First-principles data

MnBa₂TeO₆ (Fm3̄m), absolute temperature 600 K | r²SCAN+U | median free path (heat carriers) 12 nm | median speed (heat carriers) 2.7 km/s | median lifetime (heat carriers) 4.1 ps
B20 RuGe (P213), B on Ge's site | HSE | transition level above valence band (0/-1) 0.00 eV | transition level below conduction band (0/-1) 0.61 eV
Rb3Na2HgF9 (P-3m1) | r²SCAN | magnetic moment 0.1 μB per atom
SnFeCo₂ (P4/mmm) | TM | density of states within about 0.2 eV of the Fermi level 0.449 states/eV per atom | mean Fermi velocity 4.145 10⁵ m/s | spin polarisation near the Fermi level -13.75 % | largest spin moment on one atom 2.922 μB
CaZrIr (P4/nmm) | HSE | calculated band gap 0.0 eV
Mg3Co4Ge3 (P4/mmm) | r²SCAN | volume 16 Å³ per atom
NbFr₂Br₅Cl (I4mm) | r²SCAN+rVV10 | electron mass (in the ab plane) 3.0 m_e | electron mass (along c) 1.7 m_e
ZnLa₂Si (P2₁/m) | r²SCAN | log moment slope with log volume 1.08 | hydrostatic bulk modulus 53.9 GPa
Sn₂In₂Sr₃ (C2/m) | HSE | calculated band gap 0.0 eV
Zn2SnGeN4 (I-4), +1% uniaxial strain along [001] | HSE | calculated smallest direct gap 1.991 eV
I4/mmm Ca4As2O(001) on F-43m AlSb(110) | r²SCAN+rVV10 with HSE06 band edges | valence offset (film less substrate) -0.328 eV | conduction offset (film less substrate) -0.0226 eV
Gd₂NF₃ (C2/m) | r²SCAN | formation energy -3.5 eV per atom
Pt₇PdGe₂ (Cm) | GGA-PBEsol | longitudinal speed of sound in a polycrystal 4.263 km/s | transverse speed of sound in a polycrystal 1.950 km/s | elastic Debye temperature 260.6 K
TaSi₂(101̄1)/TaRu(101) junction | r²SCAN+rVV10 | work of separation 4.19 J/m² | shortest distance across 2.37 Å | contact potential -0.127 eV
C6HF5O (Cc), -1% uniaxial strain along [100] | r²SCAN+D3(BJ)-ATM | volume 11 Å³ per atom; vs experimental value: unstrained C6HF5O (Cc): volume = 12.02 Å³/atom (292 K, diffraction)
Pd-ended PdCoO₂(0001) (delafossite type) covered by Sc(0001) | r²SCAN+rVV10 | spacing 1.92 Å
Sr₃Li₄Ge₂N₆ (C2/m) | DD-r²SCANH | calculated band gap 4.1 eV
CuCoZr₂ (P4/mmm) | r²SCAN | site moments (Zr) -0.28 μB | site moments (Co) 1.58 μB | site moments (Cu) -0.09 μB
Fe₂CuS₃ (Pnma), neutral Cu vacancy, 24-site supercell, all Δμ = 0 relative to the elemental phases | AM05 (remark: doubtful: it includes the strain energy of another functional's geometry) | formation energy 0.7 eV
MoYCa₂O₆ (P2₁/c) | r²SCAN+U | bulk over shear modulus 2.04 | longitudinal sound speed 7.31 km/s | transverse sound speed 3.98 km/s | mean sound speed 4.44 km/s | Debye temperature 563 K | minimum lattice thermal conductivity 1.5 W/(m K)
TiLaRbS₄ (P2₁/m) | HSE | calculated least direct gap 3.19 eV | calculated band gap with spin-orbit coupling 3.13 eV
amorphous 40.7In₂O₃–22Al₂O₃–37.4SnO₂ (mol%) | r²SCAN+rVV10 (remark: a learned potential made the glass; this method failed its lab check; its conductivities tend to be low) | Allen-Feldman thermal conductivity (600 K) 0.900 W/(m K)
PdFe₂KCl₈ (C2/m) | r²SCAN+U+rVV10 shifted to the HSE06 gap | onset of direct absorption at 10 per μm 1.83 eV | efficiency of an ideal solar cell 0.5 μm thick by direct absorption 27.9 %
Cr₂Zr (Fd3̄m), same cell size and shape as NbCr₂ | r²SCAN | magnetic moment 0.0 μB per atom